Computed values

triclinic C17H16O5 (P-1, triclinic) | HSE06 | calculated minimum direct energy gap: 2.63 eV | calculated Eg (with SOC): 2.61 eV
CaF2-type platinum dialuminide | r2SCAN | current spin polarisation (positive for majority spin): 0.00 % | smallest unscreened plasma frequency for any polarisation direction: 8.19 eV | ωp (maximum over directions): 8.19 eV | resistivity–MFP product: 8.2 10⁻¹⁶ Ω m² | ρλ along the best axis: 8.2 10⁻¹⁶ Ω m² | highest ρλ among the transport axes: 8.2 10⁻¹⁶ Ω m²
a-Si0.93Ba0.07O0.965N0.643 | r2SCAN+rVV10 (remark: a learned potential made the glass) | constant-volume specific heat (harmonic approximation, 500 K): 0.847 J g⁻¹ K⁻¹ | constant-volume specific heat (harmonic approximation, 600 K): 0.905 J g⁻¹ K⁻¹
LiSn2I5 (C2), +1% uniaxial strain along [100] | PBEsol (remark: without LO-TO splitting) | ω_max(Γ): 218 cm⁻¹
tetragonal Nb3VNi4 (I4mm, tetragonal) | LDA (remark: doubtful: it includes the strain energy of another functional's geometry) | ΔE_mix vs. P4/nmm NbNi and P4/nmm VNi: 23.16 meV atom⁻¹
KAuS2O8 (P-1) | HSE06 | calculated minimum vertical band gap: 3.754 eV
Ca3NbN3 (Cmcm) | r2SCAN | √⟨u_a²⟩ of Ca at 298 K: 0.084 angstrom | rms vibrational amplitude of Ca in the b direction at 298 K: 0.090 angstrom | Ca c-axis RMS displacement at 298 K: 0.082 angstrom | √⟨u_a²⟩ of Nb at 298 K: 0.067 angstrom | rms vibrational amplitude of Nb in the b direction at 298 K: 0.065 angstrom | Nb c-axis RMS displacement at 298 K: 0.067 angstrom
tetragonal CdMnAl4S8 (P-4, tetragonal) | r2SCAN+rVV10 | Λ at κ_cum/κL = 0.5 (r2SCAN phonon BTE, 300 K): 131.2 nm | Γ_4ph/Γ_total of heat-carrying phonons at room temperature (r2SCAN, BTE): 9.0 %
tetragonal CdBeTe2 (I-42d, tetragonal), neutral vacancy on the Be sublattice (V_{Be}), Be-rich conditions | r2SCAN | defect formation enthalpy ΔHf: 2.49 eV
CsBaAsS4 (Pnma) | r2SCAN+rVV10 shifted to the HSE06 gap | lowest photon energy with direct absorption coefficient α_dir ≥ 1 μm⁻¹: 3.17 eV | calculated E_onset − Eg: 0.42 eV | lowest photon energy with direct absorption coefficient α_dir ≥ 10 μm⁻¹: 4.00 eV | direct absorption coefficient at 589 nm: 0.00 per μm | η_max of an ideal 0.5 μm thick solar cell (direct transitions only): 3.2 %
Cs2RuBr2Cl4 (I4/mmm) | r2SCAN+rVV10 | mh* (ab plane): 6.4 mₑ | hole eff. mass (c direction): 4.8 mₑ
wurtzite beryllium oxide, vacancy–H complex (V_{O}–H_{i}) | HSE06 | trap level Et − Ev (-/3-): 8.39 eV | trap depth Ec − Et (-/3-): 1.18 eV
Sr4CaO5 (C2/m) | a hybrid's calculation of manganese's light (HSE06 ΔSCF on r2SCAN+U's structure, scaled to measurement) | emission energy Eem of Mn²⁺: 2.13 eV
SrGeO3 (Pm-3m) | r2SCAN | volume per atom: 11.0 Å3/atom [experimental value: SrGeO3 (C2/c): volume = 15.91 Å³/atom (293 K, diffraction)]
orthorhombic YSi(111) grown on cubic PbTe(100) | r2SCAN+rVV10 (remark: this method failed a lab check: work of separation) | work of separation W_sep: 1.07 J/m²
TiO2(112) [I4_1/amd] grown on rhombohedral Bi2Te3(0001) | r2SCAN+rVV10 | work of separation W_sep: 0.232 J/m² | minimum distance across the interface d_min: 3.19 angstrom | interface dipole barrier: 0.367 eV